Calculated properties

[mBEEF] SnGe4C (space group I-4m2, no. 119), under an applied pressure of 3 GPa: cell volume per atom = 19.8 Å3/atom
[r2SCAN] CaIrZnAl (space group Cmc21, no. 36): cell volume per atom = 19.7 Å3/atom
[SevenNet-l3i5+D3(BJ) (machine-learned potential)] YOI (space group R-3m), +1.2% biaxial strain in the (0001) plane: cell volume per atom = 23.5 Å3/atom
[PBEsol] Y2NiZnSi2 (space group Pmm2, no. 25), under an applied pressure of 7.5 GPa (remark: doubtful: it relaxed to a cell whose proportions differ from the given one's by over 8%): cell volume per atom = 16.8 Å3/atom
[HSE06] CdZn4S3Te2 (space group Imm2, no. 44): cell volume per atom = 24.4 Å3/atom
[HSE06] TlLiZnS2 (space group I-4m2, no. 119): cell volume per atom = 21.0 Å3/atom
[r2SCAN] Ba3Y2MoO9 (space group C2/c, no. 15): cell volume per atom = 15.4 Å3/atom
[LDA] Ca2AgInTe4 (space group I-42m, no. 121): cell volume per atom = 36.5 Å3/atom
[PBEsol] chalcopyrite CdSnAs2, +0.75% biaxial strain parallel to (110): cell volume per atom = 28.3 Å3/atom
[PBEsol] Ti3MoRu2 (space group P4/mmm, no. 123): cell volume per atom = 14.5 Å3/atom
[r2SCAN] NbBi6O12 (space group R-3, no. 148): cell volume per atom = 15.2 Å3/atom
[r²SCAN+rVV10] monoclinic TlInS2: cell volume per atom = 27.0 Å3/atom; vs measured: TlInS2 (P63/mmc): volume = 23.63 Å³/atom (diffraction)